DFT results

r2SCAN run on intermetallic Co4Ir [I4/m] finished: shear modulus = 102 GPa, modulus of elasticity in tension = 265 GPa
r²SCAN with HSE06 band edges run on Ga3AlN4 [Pm], Si on Ga's site, site 1b at 0.0 0.5 0.5 finished: E(+/0) - E_VBM = 3.68 eV, E_CBM - E(+/0) = 0.04 eV
r2SCAN run on intermetallic TaPt [Pmma], (111) surface plane finished: surface energy = 2.40 J/m²
r2SCAN run on yttrium tin carbide Y10Sn4C3 [I4/mmm] finished: shear modulus = 54.3 GPa, modulus of elasticity in tension = 133 GPa, Poisson's ratio (μ) = 0.22, crystal density = 5.58 g/cm3, K = 79.0 GPa, universal anisotropy factor AU = 0.28
r²SCAN+rVV10 run on digallium tetraiodide (GaI2) [R3c] finished: convex hull distance ΔE_hull = 14 meV/atom, cohesive energy = 2.46 eV/atom, crystal density = 4.65 g/cm3, ΔHf (incl. SOC) = -0.472 eV/atom
r²SCAN+rVV10 run on silver platinum telluride AgPtTe4 [P2/m] finished: principal component of the electric field gradient at the silver site = 8.85 ×10²¹ V/m², EFG asymmetry parameter η at the Ag site = 0.09
HSE06 run on CsSb [P212121] finished: theoretical electronic band gap = 1.12 eV [experiment: band gap = 0.8 eV]
HSE03 run on tantalum cobalt selenide TaCoSe5 [Cmcm] finished: theoretical electronic band gap = 0.00 eV
PET-OMat-S (machine-learned potential) run on intermetallic RhCu7 [Fm-3m] finished: bulk modulus B0 = 155 GPa
PBE0 run on wurtzite ZnO [P63mc], Ag on Zn's site next to F on O's site finished: binding energy (Ag_Zn⁰ + F_O⁺ → (Ag_Zn–F_O)⁺, > 0 is attractive) = 0.51 eV, binding energy (Ag_Zn⁻ + F_O⁺ → (Ag_Zn–F_O)⁰, > 0 is attractive) = 0.91 eV
r2SCAN run on CrCuAl2 [P4/mmm] finished: principal component of the electric field gradient at the chromium site = 4.83 ×10²¹ V/m², EFG asymmetry parameter η at the Cr site = 0.00, magnitude of the Cr quadrupole coupling constant = 17.5 MHz, highest NQR transition frequency for Cr = 8.76 MHz, principal component of the electric field gradient at the copper site = 0.48 ×10²¹ V/m², EFG asymmetry parameter η at the Cu site = 0.00
r²SCAN shifted to the HSE06 gap run on Na3Yb2(BO3)3 [Amm2] finished: direct absorption edge (α = 1 μm⁻¹) = 4.09 eV, theoretical absorption threshold measured from the band-gap energy = 0.09 eV, direct absorption edge (α = 10 μm⁻¹) = 4.16 eV, absorption coefficient at 589 nm from direct transitions = 0.00 per μm, η_max of an ideal 0.5 μm thick solar cell (direct transitions only) = 0.0 %
r2SCAN run on CaB4O7 [Pmn21] finished: principal component of the electric field gradient at the calcium site = 1.37 ×10²¹ V/m², EFG asymmetry parameter η at the Ca site = 0.79, magnitude of the Ca quadrupole coupling constant = 1.35 MHz, highest NQR transition frequency for Ca = 0.270 MHz
HSE06 + SOC run on Ca3Ga4O9 [Cmm2], electrons finished: peak τ-scaled power factor σS²/τ at room temperature = 2.5 ×10¹⁰ W/(m K² s), peak τ-scaled power factor σS²/τ at 600 K = 7.1 ×10¹⁰ W/(m K² s), peak τ-scaled power factor σS²/τ at 900 K = 12 ×10¹⁰ W/(m K² s)
r²SCAN+U+rVV10 run on potassium manganese chloride K3MnCl5 [I4/mcm] finished: energy separation to the next valence band of the same spin = 0.00 eV
r²SCAN + SOC run on AgBi2Se3Cl [P21/m], holes (remark: The undoped crystal's own electrons and holes change the coefficient by 10 μV/K or more up to 10¹⁸ per cm³ at 600 K and up to 10¹⁹ at 900 K, and the second set's often at heavier doping and lower temperature too. Those values hang on the gap, and on giving electrons and holes the same relaxation time. r2SCAN usually makes a gap too narrow. HSE06 gives these bands a gap of 0.81 eV) finished: thermoelectric power at 900 K and a carrier density of 1e+18 cm⁻³ = 87 uV/K, thermoelectric power at 900 K and a carrier density of 1e+19 cm⁻³ = 293 uV/K, thermoelectric power at 900 K and a carrier density of 1e+20 cm⁻³ = 342 uV/K, thermoelectric power at 900 K and a carrier density of 1e+21 cm⁻³ = 151 uV/K
vdW-DF3-opt1 run on ordered LiCl0.5I0.5 [I-42d], +3% biaxial strain in the (001) plane, other dimensions held finished: strain energy Es = 5.428 meV/atom, ⟨σ∥⟩ (tension positive) = 1.165 GPa
r2SCAN run on Zr6NiZn2 [P-62m] finished: interband ε2 at 3 eV = 12, interband ε2 at 5 eV = 8.1
PBEsol run on magnesium telluride (MgTe) [F-43m] finished: cell volume per atom = 33.4 Å^3/atom [experiment: MgTe (P63mc): volume = 32.42 Å³/atom (diffraction)]
r2SCAN run on intermetallic LaIrZn3 [Cmcm] finished: electronic density of states N(EF) with SO coupling = 0.46 per eV per atom, cohesive energy with SOC = 3.38 eV/atom
r2SCAN run on ruthenium zirconium silicide Ru2ZrSi [Fm-3m] finished: average Bader volume per Ru atom = 17.1 Å^3, average Bader volume per Zr atom = 11.5 Å^3, average Bader volume per Si atom = 13.3 Å^3
r2SCAN run on intermetallic Ti2VPd [P4/mmm] finished: minimum titanium–vanadium bond distance d_min = 2.68 Å, minimum titanium–palladium bond distance d_min = 2.75 Å
r²SCAN+rVV10 run on BiAs3S6 [P21/m] finished: electron DOS effective mass = 0.93 m_e, electron effective density of states (Nc) at room temperature = 2.3e+19 cm^-3, gap to the next-higher conduction band = 0.13 eV, hole eff. mass = 0.98 m_e, hole density-of-states effective mass = 2.1 m_e, hole effective density of states (Nv) at room temperature = 7.6e+19 cm^-3
r²SCAN+U run on In2Cr2F7 [Cmmm] finished: average QTAIM charge of In = 1.26 e, average QTAIM charge of Cr = 1.61 e, average QTAIM charge of F = -0.82 e